According to r2SCAN with HSE06 band edges, O(i) in inverse spinel Zn2SnO4 [#74] has a spectral width of the emission at T = 300 K (e⁻ capture, initial q = +1) of 0.67 eV. According to DFT-r2SCAN, Zr3NbIn2 [#65] has a stiffness coefficient c11 of 183 GPa, a stiffness coefficient c12 of 52.4 GPa, a stiffness coefficient c13 of 90.0 GPa, a stiffness coefficient c22 of 192 GPa, a stiffness coefficient c23 of 93.0 GPa and a stiffness coefficient c33 of 143 GPa. According to DFT-PBEsol, CoAuSn2 [#164] has a calculated band gap Eg of 0.00 eV. According to DFT-r2SCAN, Na2Ca3US6 [C2/m] has a uranium 6d occupation number per atom of 2.4, a uranium 5f occupation number per atom of 2.9, an occupied U 5f band center relative to the valence band maximum of -0.78 eV, a sulfur 3p occupation number per atom of 5.1 and an occupied S 3p band center relative to the valence band maximum of -2.54 eV. According to DFT-r2SCAN, Zr3AlN [Cmcm] (+0.8% biaxial strain in the (010) plane) has a longest center-to-vertex distance in the N coordination polyhedron of 2.323 angstrom and a strain along the (010) plane normal of -0.645 %. At the r2SCAN + SOC level, CB electrons in BaMg2Ti2O7 [#44] shows a 600 K Seebeck coefficient when doped to 1e+18 carriers per cubic centimeter of -752 μV K⁻¹, a 600 K Seebeck coefficient when doped to 1e+19 carriers per cubic centimeter of -554 μV K⁻¹, a 600 K Seebeck coefficient when doped to 1e+20 carriers per cubic centimeter of -355 μV K⁻¹ and a 600 K Seebeck coefficient when doped to 1e+21 carriers per cubic centimeter of -158 μV K⁻¹. According to DFT-r2SCAN, tetragonal ErPO4 (absolute temperature 300 K) has a size of cubic forces relative to harmonic forces in per cent for classical thermal motion of 12, a 4ph percentage of the scattering rate of heat-carrying modes of 5 and a percentage of lattice thermal conductivity from wave-like tunnelling of 2. At the DD-r2SCANH level, ZnAl2SiN4 [I-42m] shows a calculated minimum vertical band gap of 5.490 eV. At the r2SCAN + SOC level, holes in the valence band of SrAg2SiSe2S2 [#5] (remark: The undoped crystal's own electrons and holes change the coefficient by 10 μV/K or more up to 10¹⁸ per cm³ at 900 K, and the second set's often at heavier doping and lower temperature too. Those values hang on the gap, and on giving electrons and holes the same relaxation time. r2SCAN usually makes a gap too narrow. HSE06 gives these bands a gap of 1.35 eV) shows a peak relaxation-time-normalized power factor at 300 K of 2.8 ×10¹⁰ W/(m K² s), a peak relaxation-time-normalized power factor at 600 K of 7.7 ×10¹⁰ W/(m K² s) and a peak relaxation-time-normalized power factor at 900 K of 14 ×10¹⁰ W/(m K² s). According to DFT-PBEsol, rock-salt ZrN [Fm-3m] (+1.5% shear strain between [001] and [110]) has a calculated band gap Eg of 0.00 eV. Experiment gives unstrained ZrN (Fm-3m) a band gap of 0 eV (a metal, no gap). According to DFT-r2SCAN, BaPr2MnS5 [#140] has a B/G ratio of 1.90, a longitudinal speed of sound of 4.68 km s⁻¹, a vt of 2.60 km s⁻¹, a mean sound velocity vm of 2.89 km s⁻¹, a T_Debye of 298 K and a minimum lattice thermal conductivity of 0.65 W/m-K. According to DFT-r2SCAN, DyAl3 [#166] has a u_rms,∥c(Dy, 298 K) of 0.071 angstrom, an rms vibrational amplitude of dysprosium in a direction perpendicular to c at 298 K of 0.066 angstrom, a u_rms,∥c(Al, 298 K) of 0.080 angstrom and an rms vibrational amplitude of aluminum in a direction perpendicular to c at 298 K of 0.087 angstrom. According to DFT-PBEsol, La2CdAl7 [#99] has a bulk resistivity at room temperature of 35.2 uOhm cm. According to DFT-r2SCAN, TiNb2Ru5B2 [#127] has a shortest Ru–B distance of 2.17 angstrom, a shortest Ti–Ru distance of 2.59 angstrom and a shortest Nb–B distance of 2.63 angstrom. According to r2SCAN+U shifted to the HSE06 gap, LiV3O6 [#1] has an index of refraction at 20° to the b-axis for a wavelength of 589 nm of 2.55, a principal index of refraction at λ = 589 nm with vibration direction 60° from c of 2.76 and a principal refractive index at 589 nm (29° from a) of 3.21. At the DFT-PBEsol level, LaAl2Si2 [#164] shows a min. optical phonon freq. at Γ (imag. as negative) of 133.2 cm⁻¹. At the DFT-r2SCAN level, AcScRuO6 [P312] shows an E_f of -2.52 eV per atom. At the r2SCAN+rVV10 level, Ti4NbTe8 [#12] shows a volume dependence of the magnetic moment, ∂ln m/∂ln V of 1.04 and a modulus of hydrostatic compression of 51.5 GPa. According to DFT-HSE06, V(Cl)⁰ in Cs2NaYCl6 [#225] (vs. pure elements, 30 atoms/cell) (remark: doubtful: it includes the strain energy of another functional's geometry) has a ΔEf of 4.56 eV. At the PET-OMAD-S (machine-learned potential) level, Zn8SeTe7 [P3m1] shows a min. optical phonon freq. at Γ (imag. as negative) of 20.50 cm⁻¹. At the r2SCAN+U level, Fe2O2(TeO3) [#14] (absolute temperature 600 K) shows a phonon thermal conductivity along the a axis of 2.5 W/m-K, a κL along b of 2.5 W/m-K and a lattice thermal conductivity along the c axis of 2.4 W/m-K. According to r2SCAN with HSE06 band edges, V(Sr) in ordered Sr0.8Ca0.2O [#87] (at the allowed chemical potentials that minimize its formation energy) has a formation energy at the VBM for charge state +2 of 3.19 eV, a formation energy at the VBM for charge state -1 of 4.04 eV and a formation energy at the VBM for charge state -2 of 5.33 eV. According to r2SCAN+U, Ba6Y2Fe4O15 [#13] has an electron effective mass along the a axis of 49 m_0. At the DFT (LDA) level, Ru5Ir [#189] shows an E_f of -0.04 eV per atom.